DFT results

We ran BEEF-vdW on zinc-blende gallium nitride (space group F-43m) (+2% biaxial strain in the (110) plane) and found that its theoretical minimum direct band gap is 1.244 eV. When unstrained GaN (zincblende, F-43m) is measured, the band gap is 3.3 eV (0 K, direct).
When F on O's site next to Hf on Ge's site in α-quartz GeO2 (space group P3121) is calculated with PBE0, the Eb for F_O[+] + Hf_Ge[0] -> (F_O–Hf_Ge)[+] (energy released on pairing) is 0.49 eV.
When Cr3NbHf2N6 (space group P3m1) (at 10 GPa) is calculated with PBEsol, the (V − V0)/V0 is -3.422 %.
When amorphous 52ZrO2·48MgO is calculated with r²SCAN with HSE06's shift (remark: a learned potential made the glass), the theoretical Tauc gap is 5.28 eV and the refractive index at 633 nm is 2.005.
We ran r²SCAN with spin–orbit coupling on electron carriers in ordered PbZr0.25Ti0.75O3 (space group I4mm) and found that its thermoelectric power at 900 K and a carrier density of 1e+18 cm⁻³ is -711 μV K⁻¹, its thermoelectric power at 900 K and a carrier density of 1e+19 cm⁻³ is -513 μV K⁻¹, its thermoelectric power at 900 K and a carrier density of 1e+20 cm⁻³ is -314 μV K⁻¹ and its thermoelectric power at 900 K and a carrier density of 1e+21 cm⁻³ is -119 μV K⁻¹.
We ran r²SCAN+U and HSE06 on rock-salt manganese(II) oxide (space group Fm-3m) and found that its electronic contribution to the dielectric constant is 4.60, its ε_ionic is 16.1, its optical refractive index is 2.15, its birefringence is 0.000, its below-gap reflectance is 0.133 and its electronic part of the polarisability (αel) is 2.85 Å³ per formula unit. In the lab, it shows an electronic permittivity of 4.95 (experimental column of Table I) and a refractive index of 2.18 (at 589 nm).
We ran r²SCAN+rVV10 on Sr2CdAs2 (space group Cmc2_1) and found that its Sr rms displacement from equilibrium along a, ⟨u_a²⟩^(1/2), at 298 K is 0.100 angstrom, its r.m.s. amplitude of vibration of strontium parallel to the b axis at 298 K is 0.109 angstrom, its rms thermal displacement of Sr atoms parallel to c at 298 K is 0.115 angstrom, its Cd rms displacement from equilibrium along a, ⟨u_a²⟩^(1/2), at 298 K is 0.095 angstrom, its r.m.s. amplitude of vibration of cadmium parallel to the b axis at 298 K is 0.109 angstrom and its rms thermal displacement of Cd atoms parallel to c at 298 K is 0.117 angstrom.
We ran HSE06 on La2NiCuGe2 (space group P-6m2) and found that its theoretical band-gap energy is 0.00 eV.
We ran r²SCAN+U shifted to the HSE06 gap on KMoP2O7 (space group P2_1/c) and found that its index of refraction at 589 nm along a principal axis tilted 17° from a is 1.71, its RI at 589 nm (34° from the c axis) is 1.72 and its n (E ∥ b, λ = 589 nm) is 1.73.
When Mg2Zr3Cu (space group P4/mmm) is calculated with r2SCAN, the mass per unit volume is 5.207 g/cm3, the mean distance to the closest neighbouring atom is 2.949 angstrom, the cell parameter a is 3.071 angstrom, the lattice parameter c is 13.04 angstrom and the average distance from the Zr site to the atoms in its nearest-neighbour shell is 3.105 angstrom.
We ran r2SCAN on La2Pt4InSb3 (space group P-4m2) and found that its real part of the dielectric function at 633 nm is 2.4 and its optical dielectric constant (imaginary part, 633 nm) is 17.
We ran HSE06 with spin–orbit coupling on CaZnGe (space group P-6m2) and found that its intrinsic carrier density at 300 K is 5.8e+20 per cm³, its intrinsic carrier density at 600 K is 6.2e+20 per cm³ and its intrinsic carrier density at 900 K is 6.9e+20 per cm³.
We ran r²SCAN with spin–orbit coupling on Pb3TiO6 (space group Cmc2_1) (remark: The undoped crystal's own electrons and holes change the coefficient by 10 μV/K or more up to 10¹⁸ per cm³ at 900 K, and the second set's often at heavier doping and lower temperature too. Those values hang on the gap, and on giving electrons and holes the same relaxation time. r2SCAN usually makes a gap too narrow. HSE06 gives these bands a gap of 1.93 eV) and found that its intrinsic conductivity per unit relaxation time (σ/τ) at T = 900 K is 0.0019 ×10¹⁸ per Ω m s.
When an yttrium–vacancy defect pair (Y_La–V_La) in hexagonal lanthanum oxide is calculated with HSE06, the metastable triple acceptor level (2-/3-) above Ev is 1.14 eV and the metastable triple acceptor level (2-/3-) below Ec is 4.16 eV.
We ran r²SCAN+rVV10 on the (010) facet of Hg2ZnTe3 (space group Cc) (outermost layer Te, subsurface HgZnTe) and found that its surface relaxation Δz of the outer Te atoms (relative to the slab center, outward positive) is 0.20 angstrom.
We ran r²SCAN with HSE06 band edges on an oxygen vacancy (V_O) in Ca5Ga6O14 (space group Cmc2_1) (site 8b at 0.16 0.15 0.91, in the growth that favours it most) (remark: further charges may be stable) and found that its defect formation energy at the valence band maximum (q = +2) is -4.92 eV, its defect formation energy at the valence band maximum (q = +1) is -1.49 eV and its defect formation energy at the valence band maximum (q = 0) is 0.42 eV.
When RbH2I (space group Pmmn) is calculated with r²SCAN+rVV10, the mh* (∥ a) is 2.1 m0, the hole mass along the b-axis is 2.6 m0 and the hole effective mass along the c axis is 9.5 m0.
When BaSm2NiO5 (space group Immm) is calculated with r²SCAN+U and HSE06, the vibrational frequency with the highest IR intensity is 309 1/cm, the band strength A of the most intense IR absorption is 1535 km/mol, the total IR intensity is 6635 km/mol and the largest ωLO among the polar modes is 759 1/cm.
We ran r²SCAN+rVV10 with HSE06 band edges on trigonal Er2O2Se(0001) deposited on tetragonal SnO2(110), lattice match 3 (remark: 4f levels left out) and found that its hole barrier from Er2O2Se into SnO2 is 3.04 eV and its electron barrier from SnO2 into Er2O2Se is 3.16 eV.
When Ni4AlSi (space group C2/m) is calculated with r2SCAN, the Ni 3d PDOS per atom integrated over occupied states is 8.9, the DOS-weighted average of E − EF over occupied Ni 3d states is -2.11 eV, the Al 3p PDOS per atom integrated over occupied states is 2.5, the DOS-weighted average of E − EF over occupied Al 3p states is -4.59 eV, the Si 3p PDOS per atom integrated over occupied states is 3.0 and the DOS-weighted average of E − EF over occupied Si 3p states is -5.33 eV.
We ran r2SCAN on Zr3Se4 (space group Cmmm) and found that its Drude plasma frequency is 4.35 eV, its RMS Fermi velocity is 5.32 ×10⁵ m/s, its product of electrical resistivity ρ and carrier mean free path λ is 15.7 ×10⁻¹⁶ Ω m², its min. plasma freq. is 3.77 eV, its Drude plasma energy (maximum over directions) is 5.20 eV and its ρλ product along the best axis is 11.7 ×10⁻¹⁶ Ω m².
When a silicon vacancy (V_Si) in beta-silicon nitride is calculated with r²SCAN with HSE06 band edges, the transition level (3-/4-) above Ev is 3.59 eV and the transition level (3-/4-) below Ec is 2.18 eV.
We ran r²SCAN+rVV10 with HSE06 band edges on cubic CsBr(110) deposited on tetragonal CdSiAs2(101) and found that its hole barrier from CsBr into CdSiAs2 is -1.61 eV and its electron barrier from CdSiAs2 into CsBr is 2.50 eV.
When PtAg2Zn5 (space group I4/mmm) is calculated with r2SCAN, the N(EF) is 0.25 per eV per atom.